{"formula": "Sr6YAl(BO3)6", "sg": "R-3", "case": "oxygen vacancy, site 18f at 0.01 0.26 0.2", "xc": "r²SCAN with HSE06 band edges", "transition level above valence band (+2/0) [eV]": 3.77, "transition level below conduction band (+2/0) [eV]": 3.05, "transition level above valence band (0/-1) [eV]": 5.97, "transition level below conduction band (0/-1) [eV]": 0.85, "transition level above valence band (-1/-2) [eV]": 6.35, "transition level below conduction band (-1/-2) [eV]": 0.47}
{"formula": "Na2PaUSe4", "sg": "P2/m", "xc": "r²SCAN+rVV10", "states at Fermi level with spin-orbit coupling [per eV per atom]": 0.40}
{"formula": "InTi5Te8", "sg": "C2/m", "xc": "r²SCAN+rVV10", "formation energy [eV/atom]": -0.79}
{"formula": "ThSc2Co9", "sg": "R-3m", "case": "(01-12) surface", "xc": "DFT-r2SCAN", "work function [eV]": 3.99}
{"formula": "PdAg3", "sg": "I4/mmm", "xc": "DFT-r2SCAN", "electrons per atom (filled shells, Pd 4d)": 9.6, "band centre from the Fermi level (filled shells, Pd 4d) [eV]": -2.08, "electrons per atom (filled shells, Ag 4d)": 9.9, "band centre from the Fermi level (filled shells, Ag 4d) [eV]": -4.55}
{"formula": "CaAgZnF6", "sg": "P4_2nm", "xc": "DFT-r2SCAN", "energy above hull [meV/atom]": 75, "cohesive energy [eV/atom]": 3.95, "density [g/cm³]": 4.35}
{"formula": "HfGe", "sg": "Fm-3m", "case": "neutral interstitial oxygen, 32-atom cell, Ge-rich", "xc": "MACE-MPA-0 (machine-learned potential)", "formation energy [eV]": -2.28}
{"formula": "HfSnBi", "sg": "P4/nmm", "xc": "r²SCAN+rVV10", "plasma frequency [eV]": 4.52, "rms Fermi velocity [×10⁵ m/s]": 6.77, "resistivity times mean free path [×10⁻¹⁶ Ω m²]": 17.4, "lowest plasma frequency [eV]": 2.91, "highest plasma frequency [eV]": 5.14, "resistivity times mean free path along best axis [×10⁻¹⁶ Ω m²]": 13.6}
{"formula": "Ba2ZrTiO6", "sg": "Fm-3m", "measured": "Ba2ZrTiO6 (alloy, Pm-3m): band gap = 3.3 eV (diffuse reflectance)", "xc": "DFT-PBEsol", "calculated band gap [eV]": 2.37}
{"formula": "niobium dioxide", "sg": "P-1", "case": "at 600 K", "xc": "DFT-r2SCAN", "frequency below which heat is carried (50%) [cm-1]": 77, "frequency below which heat is carried (90%) [cm-1]": 210}
{"formula": "Ti4AuZn5", "sg": "C2/m", "xc": "DFT-r2SCAN", "net magnetic moment [μB/atom]": 0.00}
{"formula": "o-hafnium oxide", "sg": "Pca2_1", "case": "complex of a magnesium-for-hafnium substitution and a tantalum-for-hafnium substitution", "xc": "DFT-HSE06", "remark": "the host may rearrange around Mg_Hf–Ta_Hf(+1)", "net spin moment (charge +1) [μB]": 0}
{"formula": "PtPdNi2(11-20) surface", "sg": "R-3m", "case": "8.0 Å film", "xc": "DFT-PBEsol", "net magnetic moment [μB/atom]": 0.57}
{"formula": "ordered Cs0.25Li0.75NO3", "sg": "R32", "xc": "DFT-r2SCAN", "field gradient Vzz (Cs) [×10²¹ V/m²]": -11.8, "field gradient's asymmetry (Cs)": 0.00, "quadrupole coupling size (Cs) [MHz]": 0.980, "highest NQR line (Cs) [MHz]": 0.210, "field gradient Vzz (Li) [×10²¹ V/m²]": 0.06, "field gradient's asymmetry (Li)": 0.11}
{"formula": "Sr2CuZn5", "sg": "Cmcm", "xc": "DFT-r2SCAN", "absorption of a small sphere in water (400 to 700 nm) [μm²/μm³]": 21, "absorption of a small sphere in water (700 to 1350 nm) [μm²/μm³]": 3.6}
{"formula": "Y2RhGe", "sg": "Amm2", "xc": "DFT-HSE06", "formation energy [eV/atom]": -1.00}
{"formula": "CaCu4As2", "sg": "R-3m", "xc": "DFT-r2SCAN", "mean Bader charge (Ca) [e]": 1.41, "mean Bader charge (Cu) [e]": 0.12, "mean Bader charge (As) [e]": -0.94}
{"formula": "ordered CaHf0.5Zr0.5O3", "sg": "P2_1/c", "case": "electrons in the conduction band", "xc": "r²SCAN + SOC", "highest power factor over relaxation time (with a coefficient of at least 100 microvolt per K, 300 K) [×10¹⁰ W/(m K² s)]": 8.6}
{"formula": "YMoN3", "sg": "Ama2", "xc": "DFT-PBEsol", "remark": "without LO-TO splitting", "highest zone-center phonon frequency [cm-1]": 915}
{"formula": "Au2NbGa", "sg": "P4/mmm", "xc": "DFT-r2SCAN", "calculated band gap [eV]": 0.00}
{"formula": "2H-silicon carbide", "case": "+2.4% uniaxial strain along [1-100], other dimensions held", "measured": "unstrained SiC (3C, F-43m): smallest direct gap = 6.0 eV (298 K)", "xc": "DFT-HSE06", "calculated smallest direct gap [eV]": 4.895}
{"formula": "orthorhombic lanthanum manganite", "xc": "r²SCAN+U", "resistivity times mean free path along worst axis [×10⁻¹⁶ Ω m²]": 42.9, "spin polarisation of current [%]": 100}
{"formula": "Ba2MnPt3Sn4", "sg": "P-4m2", "xc": "DFT-r2SCAN", "resistivity times mean free path along worst axis [×10⁻¹⁶ Ω m²]": 50.6, "spin polarisation of current [%]": 12}
{"formula": "KBaLaF6", "sg": "P-6", "xc": "DFT-HSE06", "calculated least direct gap [eV]": 9.09, "calculated band gap with spin-orbit coupling [eV]": 9.03}
{"formula": "Cs4RuO4", "sg": "C2/m", "case": "at 300 K", "xc": "r²SCAN+rVV10", "cubic forces at classical thermal displacements percent of harmonic": 25, "four phonon percent of heat carrying phonons scattering": 19, "tunnelling percent of conductivity": 17}
{"formula": "ordered Ga0.4Al0.2In0.4Sb", "sg": "R3m", "xc": "DFT-PBEsol", "volume [Å³/atom]": 31.1}
{"formula": "LaRu2B2", "sg": "Fddd", "xc": "DFT-r2SCAN", "mean Bader basin volume (La) [Å³]": 20.5, "mean Bader basin volume (Ru) [Å³]": 17.6, "mean Bader basin volume (B) [Å³]": 10.0}
{"formula": "GaTaO4", "sg": "Cmmm", "xc": "DFT-PBEsol", "lowest optical phonon at the zone centre (negative if imaginary) [cm⁻¹]": 97.09, "mean electronic relative permittivity": 5.155, "mean lattice thermal conductivity at 300 K [W/(m K)]": 15.77, "mean lattice thermal conductivity at 300 K with a single isotope of each element [W/(m K)]": 15.82, "long-wavelength refractive index (mean over directions)": 2.271}
{"formula": "MnMo2Cl10", "sg": "P-1", "xc": "r²SCAN+U+rVV10", "formation energy [eV/atom]": -1.18}
{"formula": "Cu2Ru2O5", "sg": "Pmmn", "xc": "DFT-r2SCAN", "calculated least direct gap [eV]": 0.33}
{"formula": "Ta3GaN", "sg": "Cmcm", "xc": "DFT-r2SCAN", "elastic constant (C44) [GPa]": 91.4, "elastic constant (C55) [GPa]": 117, "elastic constant (C66) [GPa]": 173}
{"formula": "ordered Ba0.2Sr0.8O", "sg": "C2/m", "case": "inner-shell 3d5/2 electrons of Ba atoms", "xc": "DFT-HSE06", "binding energy from the valence band top [eV]": 772.91}